Calculated properties

At the r²SCAN+U level, trigonal CdCoPuO6 (space group P-31c) shows a calculated Eg (direct) of 1.37 eV and a calculated SOC-corrected band gap of 1.04 eV.
According to hybrid DFT (HSE06), PbMnCl6 (space group C2/c) has a calculated Eg (direct) of 2.01 eV and a calculated SOC-corrected band gap of 1.94 eV.
According to hybrid DFT (HSE06), orthorhombic SrTb2Se4 (space group Pnma) (remark: 4f levels left out) has a calculated Eg (direct) of 2.12 eV.
According to DFT (r2SCAN), PbMg2O4 (space group P4122) has a calculated Eg (direct) of 2.08 eV.
At the hybrid DFT (HSE06) level, BiAsO4 (space group I41/a) shows a calculated Eg (direct) of 4.55 eV and a calculated SOC-corrected band gap of 3.84 eV.
According to hybrid DFT (HSE06), monoclinic LiMg2ScS4 (space group P2/m) has a calculated Eg (direct) of 2.40 eV and a calculated SOC-corrected band gap of 2.38 eV.
At the hybrid DFT (HSE06) level, tetragonal Ag6SiO4(SO4) (space group I4_1/amd) shows a calculated Eg (direct) of 0.91 eV.
According to hybrid DFT (HSE06), triclinic CaFeF6 (space group P-1) has a calculated Eg (direct) of 2.29 eV.
At the hybrid DFT (HSE06) level, monoclinic Ag5In2F12 (space group C2/m) shows a calculated Eg (direct) of 1.72 eV.
At the hybrid DFT (HSE06) level, orthorhombic Ba3TaAs3O (space group Pnma) shows a calculated Eg (direct) of 1.68 eV, a calculated SOC-corrected band gap of 1.61 eV and a calculated minimum vertical band gap in the presence of SOC of 1.65 eV.
According to hybrid DFT (HSE06), jamesonite Pb4FeSb6S14 has a calculated Eg (direct) of 1.99 eV.
At the hybrid DFT (HSE06) level, orthorhombic SrBiO2I (space group Cmcm) shows a calculated Eg (direct) of 4.27 eV, a calculated SOC-corrected band gap of 3.69 eV and a calculated minimum vertical band gap in the presence of SOC of 3.84 eV.
According to hybrid DFT (HSE06), orthorhombic rubidium barium orthophosphate (space group Pnma) has a calculated Eg (direct) of 6.97 eV and a calculated SOC-corrected band gap of 6.97 eV.
At the hybrid DFT (HSE06) level, triclinic C26H24N2O10S2Zn (space group P-1) shows a calculated Eg (direct) of 3.58 eV and a calculated SOC-corrected band gap of 3.56 eV.
According to hybrid DFT (HSE06), monoclinic Ca2PdSnO6 (space group P2_1/c) has a calculated Eg (direct) of 2.50 eV, a calculated SOC-corrected band gap of 2.47 eV and a calculated minimum vertical band gap in the presence of SOC of 2.47 eV.
According to hybrid DFT (HSE06), C4H20B6N2O14 (space group P-1) has a calculated Eg (direct) of 7.51 eV and a calculated SOC-corrected band gap of 7.39 eV.
According to hybrid DFT (HSE06), monoclinic Cs2HgTl2Te2 (space group C2/m) has a calculated Eg (direct) of 1.46 eV, a calculated SOC-corrected band gap of 0.89 eV and a calculated minimum vertical band gap in the presence of SOC of 1.31 eV.
At the hybrid DFT (HSE06) level, monoclinic C12H8Cl2N4Ni (space group P2_1/c) shows a calculated Eg (direct) of 3.58 eV.
According to hybrid DFT (HSE06), tetragonal Zn2PAt (space group I-42d) has a calculated Eg (direct) of 2.18 eV, a calculated SOC-corrected band gap of 1.70 eV and a calculated minimum vertical band gap in the presence of SOC of 1.70 eV.
According to r²SCAN+rVV10, trigonal FeHfNS2 (space group P-3m1) has a calculated Eg (direct) of 0.51 eV.
According to r²SCAN+rVV10, MgCdHfS4 (space group Imma) has a calculated Eg (direct) of 1.24 eV.
According to hybrid DFT (HSE06), rhombohedral zinc thioindate (space group R3m) has a calculated Eg (direct) of 1.08 eV and a calculated SOC-corrected band gap of 1.07 eV. Experimentally, ZnIn2S4 (hexagonal, P63mc) has a band gap of 2.4 eV (powder, UV-vis diffuse reflectance). Experimentally, ZnIn2S4 (phase not stated) has an optical gap of 2.43 eV (powder, direct, hydrothermal microspheres, UV-Vis DRS Tauc plot).
According to DFT (r2SCAN), Pb4GaSb3O13 (space group R3m) has a calculated Eg (direct) of 2.17 eV and a calculated SOC-corrected band gap of 1.49 eV.
At the HSE06+D3 level, chalcopyrite lithium aluminum ditelluride shows a calculated Eg (direct) of 2.94 eV, a D_calc of 4.29 g/cc and a ΔE vs. competing phases of -49 meV atom⁻¹.